formula	space group	system	experimental value	functional	remark	result
Cr5S6	C2/m, no. 12	-	Cr5S6 (trigonal, P-31c): density 4.26 g/cm³	r2SCAN	-	calculated density 4.05 g/cm3; decomposition energy (negative if stable) 7 meV per atom; cohesive energy 4.17 eV atom⁻¹; density of states at the Fermi energy 0.32 per eV per atom
MgFeSn2	Cmcm	-	-	r2SCAN	-	principal EFG component V_zz at the Sn site 13.1 ×10²¹ V/m²; electric field gradient asymmetry η at the tin nucleus 0.54
La2Zr3Si4	P2_1/c, no. 14	-	-	r2SCAN	-	incompressibility 102 GPa
Sc4MgRu3	P4/mmm, no. 123	-	-	r2SCAN	-	Sc 3d partial density of states at the Fermi level per eV per Sc atom 0.60; Ru 4d partial density of states at the Fermi level per eV per Ru atom 0.37
Y6FeSb2	P-62m, no. 189	-	-	r2SCAN+rVV10	-	Y–Fe nearest-neighbor distance 2.86 Å; Y–Sb nearest-neighbor distance 3.20 Å
Sc4GaTe	Pnma, no. 62	-	-	r2SCAN	-	magnetization M 0.00 μ_B/atom
RbPbCrF6	P3, no. 143	-	-	HSE06	-	theoretical band-gap energy 5.45 eV
CuNbO3	C2/c, no. 15	-	CuNbO3 (C2/m): smallest direct gap 2.09 eV (powder, diffuse reflectance)	r2SCAN	-	theoretical direct gap E_g^dir 1.31 eV
CsCdCmSe3	Cmcm, no. 63	-	-	r2SCAN+rVV10	-	principal EFG component V_zz at the Cs site 4.42 ×10²¹ V/m²; electric field gradient asymmetry η at the cesium nucleus 0.21; absolute value of the nuclear quadrupole coupling constant of cesium 0.367 MHz; highest NQR transition frequency for Cs 0.078 MHz; principal EFG component V_zz at the Cd site -7.50 ×10²¹ V/m²; electric field gradient asymmetry η at the cadmium nucleus 0.04
Ni11Ge2Te4	P4mm, no. 99	-	-	r2SCAN+rVV10	-	exfoliation energy 29.78 meV Å⁻²
BSeF	C2/m, no. 12	-	-	HSE06	-	theoretical direct gap E_g^dir 3.07 eV; bandgap calculated with spin–orbit coupling (SOC) 2.81 eV
In3Ga2P3Bi2	R3m, no. 160	on the lattice of In3Ga2P3Sb2	-	MACE-MPA-0 (machine-learned potential)	without LO-TO splitting	highest-frequency Γ mode without LO–TO splitting 345 cm^-1
Ag2Al2TeS3	C2	at 300 K	-	r2SCAN	-	50% thermal conductivity accumulation frequency 30 cm^-1; 90% thermal conductivity accumulation frequency 287 cm^-1
CrSnAsO6	P4_2nm, no. 102	-	-	r2SCAN+U	-	r.m.s. amplitude of thermal vibration of O along the c-axis at T = 298 K 0.058 Å; u_rms of O perpendicular to c at 298 K 0.072 Å
amorphous Zr37La36Hf27 oxide	-	-	-	r2SCAN+rVV10	a learned potential made the glass; this method failed its lab check; its conductivities tend to be low	thermal conductivity (Allen-Feldman, 600 K) 0.941 W m-1 K-1
LiGaUBr6	P-31c, no. 163	-	-	r2SCAN+U	-	occupation n_4s per Ga atom 1.9; VBM-referenced center of mass of the occupied Ga 4s partial DOS -2.96 eV; occupation n_4p per Ga atom 0.8; occupation n_6d per U atom 2.2; occupation n_5f per U atom 2.8; VBM-referenced center of mass of the occupied U 5f partial DOS -1.00 eV
BaSr2O3	P-3m1	Ba vacancy, in the growth that favours it most	-	r2SCAN with HSE06 band edges	further charges may be stable	formation energy ΔE_f with the Fermi level at the center of the bandgap 0.13 eV
TlMnFeS3	P-1	-	-	HSE06	-	theoretical band-gap energy 0.00 eV
Ag2PdCoF6	P-1, no. 2	-	-	PBEsol+DMFT	-	maximum dynamically screened moment of a d shell in the paramagnetic state 2.890 Bohr magnetons; highest instantaneous on-site magnetic moment of the d electrons 2.909 Bohr magnetons
YMgCu2Ga2	P-3m1, no. 164	-	-	r2SCAN	-	principal EFG component V_zz at the Y site -2.76 ×10²¹ V/m²; electric field gradient asymmetry η at the yttrium nucleus 0.00; principal EFG component V_zz at the Mg site 0.01 ×10²¹ V/m²; principal EFG component V_zz at the Cu site 1.80 ×10²¹ V/m²; electric field gradient asymmetry η at the copper nucleus 0.00; absolute value of the nuclear quadrupole coupling constant of copper 9.57 MHz
ordered SrSe0.8S0.2	I4/mmm, no. 139	at 300 K	-	r2SCAN+rVV10	-	median phonon MFP for thermal transport 37 nm; median speed of heat-carrying phonons 2.2 km s⁻¹; thermal-conductivity-weighted median phonon lifetime 16 ps
α-quartz BeF2	P3_121, no. 152	(10-11)-oriented surface	-	r2SCAN+U	-	surface ionisation energy 9.35 eV
Ag2HgSiSe4	I-42m, no. 121	-	-	r2SCAN + spin-orbit coupling	The undoped crystal's own electrons and holes change the coefficient by 10 μV/K or more up to 10¹⁹ per cm³ at 600 K and up to 10²⁰ at 900 K, and the second set's often at heavier doping and lower temperature too. Those values, of which some even have their sign reversed, hang on the gap, and on giving electrons and holes the same relaxation time. r2SCAN usually makes a gap too narrow. HSE06 gives these bands a gap of 0.94 eV	intrinsic Seebeck coefficient at 300 K with DOS scattering -507 μV K⁻¹; intrinsic Seebeck coefficient at 600 K with DOS scattering -231 μV K⁻¹; intrinsic Seebeck coefficient at 900 K with DOS scattering -148 μV K⁻¹
NiV2S5	Cmcm, no. 63	-	-	r2SCAN+rVV10	-	absolute value of the nuclear quadrupole coupling constant of vanadium 3.38 MHz; highest NQR transition frequency for V 0.722 MHz
Tl3IBr2	Immm, no. 71	-	-	BEEF-vdW	doubtful	reciprocal of the direction-averaged inverse hole effective mass 0.521 mₑ
TlSr7Ag8SiO4(AsO4)7	Cm, no. 8	-	-	r2SCANh	-	theoretical band-gap energy 2.29 eV
SrPdAu4	P-6m2, no. 187	-	-	Eliashberg theory (on r2SCAN's linear response, with PBEsol's spin-orbit correction)	-	Sommerfeld coefficient γ (r2SCAN, SOC-corrected where applicable) 5.08 mJ/(mol K²); superconducting transition temperature from anisotropic Eliashberg theory in r2SCAN, including any correction for spin-orbit coupling 0.0 K; r2SCAN e-ph coupling parameter λ (incl. SOC correction, if any) 0.27; T_c (iso. Eliashberg, r2SCAN, incl. any SOC correction) 0.0 K; product λ⟨ω²⟩ of EPC constant and mean square phonon frequency 24.1 meV²; logarithmic moment ω_log of the Eliashberg spectral function at the r2SCAN level, after any spin-orbit correction 7.7 meV
chrysoberyl (BeAl2O4)	-	on the r2SCAN structure	band gap 9.0 eV (approximate value)	G0W0@PBE	-	theoretical direct gap E_g^dir 9.54 eV
VPS4	C2/m	-	-	r2SCAN+rVV10	-	magnetization M 0.00 μ_B/atom
GeAsS	Pnna, no. 52	V_Ge center, site 4c at 0.25 0 0.24, in the growth that favours it most	-	r2SCAN+rVV10 with HSE06 band edges	further charges may be stable	formation energy ΔE_f with the Fermi level at the center of the bandgap 2.14 eV
Nb3AuGa	P2_13, no. 198	-	-	r2SCAN	-	D(E_F) 0.40 per eV per atom
TiTa4Nb5	P4/mmm	-	-	r2SCAN	-	elastic shear modulus 42.1 GPa; elastic modulus 117 GPa; transverse contraction ratio 0.39; calculated density 11.4 g/cm3; K 173 GPa; universal elastic anisotropy index 0.14